DFT results

1. In3SeS [P2/m]: HISS calculated band gap 0.00 eV
2. Hf2TiS3Se3 [P3m1]: SCAN calculated smallest direct gap 0.513 eV
3. Cu2ZnSnS4 [Pmn21], (110) surface: DFT (r2SCAN) surface energy 0.34 J/m2
4. BaNiAu11 [C2/m]: DFT (r2SCAN) nearest neighbours (Ni–Au) 2.70 Å, nearest neighbours (Au–Au) 2.75 Å, nearest neighbours (Ba–Au) 3.30 Å
5. PtAsP [P21/c]: DFT (r2SCAN) interband ε2 (3 eV) 22, interband ε2 (5 eV) 10
6. orthorhombic Ga2BaB2O7 [#63]: DFT (r2SCAN) highest mode slope 4.7 cm-1/GPa, highest mode Gruneisen parameter 0.29, least Gruneisen parameter of modes from 50 cm-1 -1.8, bulk modulus 86 GPa
7. La5Mg2Ru3 [I213]: DFT (r2SCAN) elastic constant (C11) 87.9 GPa
8. KTl3(CO3)4 [R32]: DFT (r2SCAN) colour CIELAB (L*) 43, colour CIELAB (a*) -7, colour CIELAB (b*) 7, colour CIELAB (C*) 10
9. tetragonal ordered YPt2In0.5Al1.5 [#115]: DFT (r2SCAN) electrons per atom (filled shells, In 5p) 2.3, band centre from the Fermi level (filled shells, In 5p) -3.61 eV, electrons per atom (filled shells, Al 3p) 2.2, band centre from the Fermi level (filled shells, Al 3p) -3.54 eV
10. CoRhIr6 [P4/mmm]: DFT (r2SCAN) bulk modulus 337 GPa
11. tetragonal Ga2CoMn [#123]: DFT (r2SCAN) formation energy -0.18 eV/atom
12. BaSnO3(100) (Pm-3m) on Ga2O3(100) (C2/m): r2SCAN+rVV10 work of separation 2.17 J/m², shortest distance across 1.97 Å, interface dipole -0.692 eV
13. Cd2TeS [P-4m2]: r2SCAN+rVV10 and r2SCAN largest longitudinal e 0.20 C/m², largest longitudinal d 5.1 pC/N, largest shear d 9.2 pC/N, size of hydrostatic d 0.0 pC/N, largest longitudinal g 55.9 mV m/N, largest thickness coupling k2 0.6 %
14. Mg2Au on top of AlN(0001): DFT (r2SCAN) interface energy 1.82 J/m²
15. trigonal ScAgS2 [#164], S self-interstitial (S(i)): hybrid DFT (HSE06) transition level above valence band (+1/0) 0.18 eV, transition level below conduction band (+1/0) 1.76 eV, transition level above valence band (0/-2) 1.86 eV, transition level below conduction band (0/-2) 0.08 eV
16. tetragonal NaRbS [#129], substitutional P impurity at the S site (P(S)), in the growth that favours it most: r2SCAN+rVV10 with HSE06 band edges formation energy with Fermi level in mid gap 0.91 eV
17. monoclinic Zn2Ba5 [#15]: DFT (r2SCAN) electrons per atom (filled shells, Ba 5p) 6.0, band centre from the Fermi level (filled shells, Ba 5p) -14.55 eV, electrons per atom (filled shells, Zn 3d) 10, band centre from the Fermi level (filled shells, Zn 3d) -7.23 eV
18. trigonal W3NbSSe7 [#156], at 3 GPa: HSE06+D3(BJ) calculated band gap 0.00 eV
19. trigonal IrNaCs2H6 [#164], 193Ir Mössbauer spectrum: DFT (r2SCAN) isomer shift against Ir metal (Ir) 0.12 mm/s
20. tetragonal SnTiY [#129]: DFT (r2SCAN) states at the Fermi level 0.40 per eV per atom
21. Pa2CrSi2 [C2/c]: DFT (r2SCAN) net magnetic moment 0.00 μB/atom
22. orthorhombic Zn2MgSrF8(010) slab [#65], 3.5 Å film: HSEsol calculated smallest direct gap 5.722 eV
23. wurtzite MgSe: r2SCAN+rVV10 and r2SCAN electron Frohlich coupling 0.711, electron polaron binding 31 meV, electron polaron mass 0.24 m_e, hole Frohlich coupling 1.68, hole polaron binding 74 meV, hole polaron mass 1.7 m_e
24. CsHgScF6 [P312], on the lattice of CsHgGaF6: hybrid DFT (HSE06) mean distance to the nearest neighbour 2.154 Å, mean distance from the Sc site to its 6 nearest neighbours 2.020 Å
25. cubic PdMoZrHf [#216]: DFT (r2SCAN) shear modulus 70.3 GPa, Young's modulus 185 GPa, Poisson ratio 0.31, density 10.8 g/cm³, hydrostatic bulk modulus 164 GPa, universal anisotropy index 0.07
26. tetragonal GaBiSr2O6(101) slab [#87], terminated by half a layer of Ga, with O beneath: DFT (r2SCAN) filled surface states above valence top 0.36 eV, tensile surface stress averaged over directions -1.2 N/m
27. orthorhombic GaZn2O2N [#36], substitutional Mg impurity at the Ga site (Mg(Ga)), in equilibrium with the phases into which the crystal would decompose: r2SCAN with HSE06 band edges formation energy with Fermi level at valence band top (charge 0) 2.98 eV, formation energy with Fermi level at valence band top (charge -1) 4.15 eV
28. elpasolite Cs2LiYCl6 [Fm-3m]: optB88-vdW volume 28.6 Å³/atom; vs measured: volume 28.82 Å³/atom (diffraction)
29. tetragonal GaMg2AgTe4 [#121]: r2SCAN + spin-orbit coupling undoped Seebeck coefficient (900 K) -378 μV/K
30. Cu3Au(111) on top of RuO2(110) (rutile type): r2SCAN+rVV10 work of separation 1.71 J/m², work of adhesion (at most twice the metal's surface energy) 1.71 J/m², contact angle 87 degrees, spacing 1.40 Å
31. tetragonal InNaSb2 [#113], temperature: 600, bands: hse06, carriers: electrons, doping: 19: phonons at Γ and the response to a field (r2SCAN+rVV10) static permittivity, as AMSET was given it 17.8, polar phonon's effective energy 15 meV
32. orthorhombic CuAs4S3Cl [#57]: r2SCAN+rVV10 field gradient Vzz (Cu) -0.91 ×10²¹ V/m², field gradient's asymmetry (Cu) 0.55, quadrupole coupling size (Cu) 4.82 MHz, highest NQR line (Cu) 2.53 MHz, field gradient Vzz (Cl) -7.79 ×10²¹ V/m², field gradient's asymmetry (Cl) 0.27